Calculated properties

formula  space group  case  theory  remark  result  experimental value
Rb₃AuS₂  R3̄c, No. 167  -  r²SCAN+rVV10  -  average QTAIM charge of Rb 0.79 e; average QTAIM charge of Au -0.18 e; average QTAIM charge of S -1.10 e  -
Ba2Sr2CaTi5O15  Pm  (10-1) surface  r2SCAN meta-GGA  -  specific surface energy 1.25 J/m²  -
KSr₂PuO₅  Immm, No. 71  -  r2SCAN meta-GGA  -  electron DOS mass mde 23 mₑ; effective DOS Nc (T = 300 K) 2.7e+21 cm^-3; CB1–CB2 separation within the CBM spin channel 0.12 eV; effective mass of holes 3.6 mₑ; mdh* 4.6 mₑ; effective DOS Nv (T = 300 K) 2.5e+20 cm^-3  -
Zn2(AsO4)(OH)  P-1  electrons  r²SCAN with spin–orbit coupling  -  Seebeck coefficient α for a doping density of 1e+18/cm³ at 600 K -453 uV/K; Seebeck coefficient α for a doping density of 1e+19/cm³ at 600 K -259 uV/K; Seebeck coefficient α for a doping density of 1e+20/cm³ at 600 K -97 uV/K  -
iron monoboride  Cmcm, No. 63  +4.5% shear deformation between [100] and [001]  DFT (PBEsol)  -  magnetic moment per atom 0.56 μ_B/atom  unstrained FeB (FeB type, Pnma): saturation moment per atom = 0.56 μB (bulk magnetic measurements)
SrLiAs  P6₃/mmc, No. 194  -  WC  -  single-crystal elastic constant C33 64.84 GPa; single-crystal elastic constant C44 38.76 GPa; Poisson's ratio from the Hill-averaged bulk and shear moduli 0.171; polycrystalline longitudinal elastic wave velocity vl 4.805 km/s; speed of sound (shear waves, polycrystal) 3.028 km/s; elastic-constant Debye temperature TD 347.3 K  -
TiSn3S8  P3m1  -  rev-vdW-DF2  -  atomic volume 22.2 A^3/atom  -
Mg₆ZnCrO₈  P4/mmm, No. 123  -  r²SCAN+U  -  average QTAIM charge of Mg 1.75 e; average QTAIM charge of Zn 1.29 e; average QTAIM charge of Cr 1.42 e; average QTAIM charge of O -1.65 e  -
Ca₂TiRuO₆  P2₁/c, No. 14  gap: HSE06, wavelength: 365, period: 100, width: 30, height: 150  r²SCAN, with independent particles  -  film n at 365 nm 2.42; 365 nm k value of the film 1.05  -
R3m NiS(11-20) on P3221 SiO2(01-11)  -  -  r²SCAN+rVV10  -  shortest nearest-neighbour distance across the interface 1.63 Å  -
PbMgNiF₆  P3̄1c, No. 163  -  r²SCAN+U  -  magnetic moment per atom 0.00 μ_B/atom  -
Ba3MgTa2O9  P-3m1  electrons  r²SCAN with spin–orbit coupling  -  Seebeck coefficient α for a doping density of 1e+18/cm³ at 900 K -714 uV/K; Seebeck coefficient α for a doping density of 1e+19/cm³ at 900 K -516 uV/K; Seebeck coefficient α for a doping density of 1e+20/cm³ at 900 K -326 uV/K; Seebeck coefficient α for a doping density of 1e+21/cm³ at 900 K -164 uV/K  -
Ni2NbSn  Fm-3m  -  DFT (PBE)  -  atomic volume 14.9 A^3/atom  volume = 14.58 Å³/atom (diffraction)
silicon-nitrogen-hydrogen glass (72 at.% Si, 5 at.% N and 23 at.% H, density 2.150 g/cm³)  -  -  r²SCAN+rVV10  a learned potential made the glass  clamped-ion relative permittivity 12.4; relative permittivity εr (static) 14.0  -
MnPd₁₄Sb  P4/mmm, No. 123  -  r2SCAN meta-GGA  -  formation energy per atom -0.21 eV per atom  -
Sc₉ZrAl₂  P4/mmm, No. 123  -  r2SCAN meta-GGA  -  size of the Al NMR quadrupolar coupling CQ 1.96 MHz; highest zero-field quadrupole resonance frequency of the Al nuclei 0.588 MHz  -
rhombohedral Sb(0001)/fcc Co(111) stack  -  -  r²SCAN+rVV10  -  work of interfacial separation 1.66 J/m²; shortest nearest-neighbour distance across the interface 2.63 Å; interfacial contact potential -1.02 eV  -
B19 MoPt  -  -  r2SCAN meta-GGA  -  ωp (E ∥ a) 5.4 eV; ħω_p,b 6.4 eV; plasma frequency ωp along c 3.6 eV  -
KOs₂O₈  P1̄, No. 2  -  r²SCAN+rVV10  -  Os 5d partial density of states at the Fermi level per eV per Os atom 0.78; O 2p partial density of states at the Fermi level per eV per O atom 0.26  -
Zn4Fe4Rh3SbO16  C2/m  -  HSE06 hybrid DFT  -  site magnetic moment (max.) 4.05 μ_B; magnetization 0.00 T; energy of the lowest non-ferromagnetic order relative to the ferromagnetic state -7 meV per magnetic atom  -
LaPd3Si2  P6/mmm  -  r2SCAN meta-GGA  -  atomic volume 17.8 A^3/atom  -
Ag₂Zn₂TeO₆  C2/m, No. 12  -  r2SCAN meta-GGA  -  αe 1.39; electron polaron binding energy Ep 77 meV; polaron-renormalized electron effective mass 0.58 mₑ; Frohlich coupling strength for holes 2.79; polaronic binding energy of a hole 158 meV; hole effective mass including the polaron correction 3.3 mₑ  -
CeNiSb  F-43m  -  r2SCAN meta-GGA  the magnetic order is undecided  magnetic moment per atom 0.32 μ_B/atom  -
C9H15NO8  P21  -  r²SCAN+rVV10  -  average QTAIM charge of C 0.74 e; average QTAIM charge of H 0.28 e; average QTAIM charge of O -1.22 e; average QTAIM charge of N -1.11 e  -
Pd2ZrGa  Pmmn  -  r2SCAN meta-GGA  -  Vzz at the Pd nucleus -2.83 ×10²¹ V/m²; EFG asymmetry parameter η at the Pd site 0.17; size of the Pd NMR quadrupolar coupling CQ 45.2 MHz; highest zero-field quadrupole resonance frequency of the Pd nuclei 13.5 MHz; Vzz at the Zr nucleus -2.26 ×10²¹ V/m²; EFG asymmetry parameter η at the Zr site 0.07  -
La₂MgIr₂  Immm, No. 71  -  r2SCAN meta-GGA  -  C_abs/V of a small sphere in water (400–700 nm) 12 μm²/μm³; C_abs/V of a small sphere in water (700–1350 nm) 6.8 μm²/μm³  -
RuIrPdPt  P4mm, No. 99  -  r2SCAN meta-GGA  -  ρλ product along the least favorable axis 11.1 ×10⁻¹⁶ Ω m²  -
Ba₂PdSn₆  Amm2, No. 38  -  r2SCAN meta-GGA  -  formation energy per atom -0.51 eV per atom  -
Pd₄Au₃Bi  I4/mmm, No. 139  -  r²SCAN+rVV10  -  shear modulus G 32 GPa; E-modulus 91 GPa  -
Si₀.₅₆Al₀.₃B₀.₁₄O₁.₇₈ glass  -  -  r²SCAN+rVV10  a learned potential made the glass  300 K min. thermal conductivity (Cahill-Pohl) 1.1 W/(m·K); κ_min (Cahill-Pohl, high-T limit) 1.3 W/(m·K); longitudinal wave velocity 6.03 km/s; transverse sound velocity 3.54 km/s  -
Ta₂MnPd₉  P4/mmm, No. 123  -  DFT (PBEsol)  -  atomic volume 14.8 A^3/atom  -
YPt₂In₂  P4/nmm, No. 129  -  r2SCAN meta-GGA  -  DOS(EF) (with SOC) 0.44 per eV per atom  -